Calculations on NdRuSi2 (space group P21/m) with r2SCAN+DMFT at 600 K with a fixed double counting, paramagnetic (remark: 4f levels left out; 4f moments left out) yield a paramagnet's gap by DMFT of 0.0 eV, a mass enhancement by DMFT of 1.03, an electronic heat capacity coefficient γ by DMFT, per formula unit of 3.9 mJ/(mol K²), an instantaneous local moment by DMFT of 1.4 μB and a lasting local moment by DMFT of 0.01 μB.
With PBEsol+DMFT at 600 K with a fixed double counting, paramagnetic, we obtain for Fe3Al2Ge4 (space group Cmcm) a paramagnet's gap by DMFT of 0.0 eV, a mass enhancement by DMFT of 1.50, an electronic heat capacity coefficient γ by DMFT, per formula unit of 20.7 mJ/(mol K²), an instantaneous local moment by DMFT of 1.771 μB and a lasting local moment by DMFT of 0.43 μB.
With PBEsol+DMFT at 600 K with a fixed double counting, paramagnetic, we obtain for Co2FeAl (space group Fm-3m) a paramagnet's gap by DMFT of 0.0 eV, a largest instantaneous local moment along one axis by DMFT of 2.78 μB and a paramagnet's largest lasting local moment along one axis by DMFT of 2.60 μB.
With r2SCAN+DMFT at 600 K with a fixed double counting, paramagnetic, we obtain for FeThY2C3 (space group P4/mmm, tetragonal) (double counting: fixed, bands: r2scan, kelvin: 600) a paramagnet's gap by DMFT of 0.0 eV, a paramagnet's largest lasting local moment along one axis by DMFT of 2.03 μB and a largest instantaneous local moment along one axis by DMFT of 2.37 μB.
Calculations on V5Te4 (space group C2/m, monoclinic) (double counting: fixed, bands: r2scan, kelvin: 600) with r2SCAN+DMFT at 600 K with a fixed double counting, paramagnetic yield a paramagnet's gap by DMFT of 0.0 eV, a paramagnet's largest lasting local moment along one axis by DMFT of 1.34 μB and a largest instantaneous local moment along one axis by DMFT of 2.24 μB.
With r2SCAN+DMFT at 600 K with a fixed double counting, paramagnetic, we obtain for Ru2Fe8Ba5As10 (space group I4/m, tetragonal) (double counting: fixed, bands: r2scan, kelvin: 600) a paramagnet's gap by DMFT of 0.0 eV, a paramagnet's largest lasting local moment along one axis by DMFT of 1.20 μB and a largest instantaneous local moment along one axis by DMFT of 2.15 μB.
With r2SCAN+DMFT at 600 K with a fixed double counting, paramagnetic, we obtain for Fe3Zr2Si (space group P63/mmc, hexagonal) a paramagnet's gap by DMFT of 0.0 eV and a lasting local moment by DMFT of 0.95 μB.
Calculations on PtPd2Fe (space group P4/mmm, tetragonal) (double counting: fixed, bands: r2scan, kelvin: 600) with r2SCAN+DMFT at 600 K with a fixed double counting, paramagnetic yield a paramagnet's gap by DMFT of 0.0 eV, a paramagnet's largest lasting local moment along one axis by DMFT of 2.95 μB and a largest instantaneous local moment along one axis by DMFT of 3.08 μB.
Calculations on Fe2Ge3 (space group R-3c, rhombohedral) with r2SCAN+DMFT at 600 K with a fixed double counting, paramagnetic yield a paramagnet's gap by DMFT of 0.0 eV, a mass enhancement by DMFT of 1.40, an electronic heat capacity coefficient γ by DMFT, per formula unit of 3.4 mJ/(mol K²), an instantaneous local moment by DMFT of 1.715 μB and a lasting local moment by DMFT of 0.21 μB.
With r2SCAN+DMFT at 600 K with a fixed double counting, paramagnetic, we obtain for AlFe8 (space group I4/mmm, tetragonal) a paramagnet's gap by DMFT of 0.0 eV, a largest instantaneous local moment along one axis by DMFT of 2.41 μB and a paramagnet's largest lasting local moment along one axis by DMFT of 1.92 μB.
With r2SCAN+DMFT at 600 K with a fixed double counting, paramagnetic, we obtain for CoPd5Ge3 (space group Amm2) (double counting: fixed, bands: r2scan, kelvin: 600) a paramagnet's gap by DMFT of 0.0 eV, a mass enhancement by DMFT of 1.43, an electronic heat capacity coefficient γ by DMFT, per formula unit of 14.8 mJ/(mol K²), a paramagnet's largest lasting local moment along one axis by DMFT of 0.47 μB and a largest instantaneous local moment along one axis by DMFT of 1.45 μB.
Calculations on TiTe4 (space group P4/mcc) with PBEsol+DMFT at 600 K with a fixed double counting, paramagnetic yield a paramagnet's gap by DMFT of 0.0 eV, a mass enhancement by DMFT of 1.11, an electronic heat capacity coefficient γ by DMFT, per formula unit of 4.4 mJ/(mol K²), an instantaneous local moment by DMFT of 1.606 μB and a lasting local moment by DMFT of 0.11 μB.
With PBEsol+DMFT at 600 K with a fixed double counting, paramagnetic, we obtain for Cr5GaSe8 (space group C2/m, monoclinic) (double counting: fixed, bands: pbesol, kelvin: 600) a paramagnet's gap by DMFT of 0.5 eV, a lasting local moment by DMFT of 3.25 μB and a largest instantaneous local moment along one axis by DMFT of 3.47 μB.
Calculations on CuAu-I-type PtMn with PBEsol+DMFT at 600 K with a fixed double counting, paramagnetic yield a paramagnet's gap by DMFT of 0.0 eV, a largest instantaneous local moment along one axis by DMFT of 4.03 μB and a paramagnet's largest lasting local moment along one axis by DMFT of 3.93 μB. Experiment gives PtMn (P4/mmm) a band gap of 0 eV (metallic, no gap).
With r2SCAN+DMFT at 600 K with a fixed double counting, paramagnetic, we obtain for Zr6Ti12O (space group R-3m) a paramagnet's gap by DMFT of 0.0 eV, a mass enhancement by DMFT of 1.13, an electronic heat capacity coefficient γ by DMFT, per formula unit of 42.2 mJ/(mol K²), an instantaneous local moment by DMFT of 1.63 μB and a lasting local moment by DMFT of 0.14 μB.
Calculations on Co2P (space group Pnma) (double counting: fixed, kelvin: 600) with PBEsol+DMFT at 600 K with a fixed double counting, paramagnetic yield a paramagnet's gap by DMFT of 0.0 eV, a mass enhancement by DMFT of 1.50, an electronic heat capacity coefficient γ by DMFT, per formula unit of 10.0 mJ/(mol K²), a paramagnet's largest lasting local moment along one axis by DMFT of 0.30 μB and a largest instantaneous local moment along one axis by DMFT of 1.41 μB.